Simulation summary

r²SCAN+rVV10 run on ordered Hg0.5Cd0.5S (R-3m) finished: ΔHf = -0.41 eV/atom
r²SCAN+rVV10 run on C14H18Cl3NO2S (P21) finished: ΔHf = -0.19 eV/atom
r²SCAN run on CrBeC2 (I-42d) finished: ΔHf = 0.66 eV/atom
RPA@r²SCAN run on Ge1 Si2 V1 W2 (Cmmm) finished: ΔHf = 0.18 eV/atom
optPBE-vdW run on Br3 Cd1 P1 Zn2 (Pm) finished: ΔHf = -0.82 eV/atom
rev-vdW-DF2 run on PbMgPF (P4/nmm) finished: ΔHf = -1.13 eV/atom
r²SCAN run on Bi1 O6 W1 Y1 (P-31c) finished: ΔHf = -2.46 eV/atom
r²SCAN run on hexagonal ErInO3 finished: ΔHf = -2.90 eV/atom
r²SCAN run on C2 Ga1 P1 Ti4 (P-6m2) finished: ΔHf = -0.98 eV/atom
r²SCAN run on Ag1 Ca1 Si2 Zn1 (I-4m2) finished: ΔHf = -0.34 eV/atom
r²SCAN run on Sr2YBiO6 (C2/m) finished: ΔHf = -2.66 eV/atom
r²SCAN run on Ag1 Rh2 Sr5 (I4/mcm) finished: ΔHf = -0.23 eV/atom
PET-OMAD-S (machine-learned potential) run on Pb1 Se2 Zn1 (I-42d) (remark: doubtful: it relaxed to a cell whose proportions differ from the given one's by over 8%) finished: ΔHf = -0.45 eV/atom
r²SCAN run on Bi1 Rh2 Se2 (P21/m) finished: ΔHf = -0.34 eV/atom
r²SCAN run on Ga4 La2 Mg1 Rh3 (P-4m2) finished: ΔHf = -0.73 eV/atom
LDA run on Al1 As4 B1 Ga1 In1 (I-4) (remark: doubtful: it includes the strain energy of another functional's geometry) finished: ΔHf = -0.15 eV/atom
r²SCAN+rVV10 run on C9H12N4O (P-1) finished: ΔHf = -0.12 eV/atom
r²SCAN run on In3 Ir1 Rh2 (Cmmm) finished: ΔHf = -0.39 eV/atom
r²SCAN run on C9 Sc6 Ta2 Zr2 (P-1) finished: ΔHf = -0.76 eV/atom
r²SCAN+rVV10 run on Bi1 Sb2 Se5 (P2/c) finished: ΔHf = -0.29 eV/atom
RPA@r²SCAN run on F6 Hg1 Mg1 Na2 (R3) finished: ΔHf = -2.77 eV/atom
r²SCAN+rVV10 run on CsBaAsSe4 (Pnma) finished: ΔHf = -1.15 eV/atom
r²SCAN run on Ir1 O4 Ta1 (P-421m) finished: ΔHf = -2.08 eV/atom
HSE06+D3 run on NiAs-type PtSn finished: ΔHf = -0.72 eV/atom [experiment: formation enthalpy -117 kJ/mol (at 298 K, by direct calorimetry)]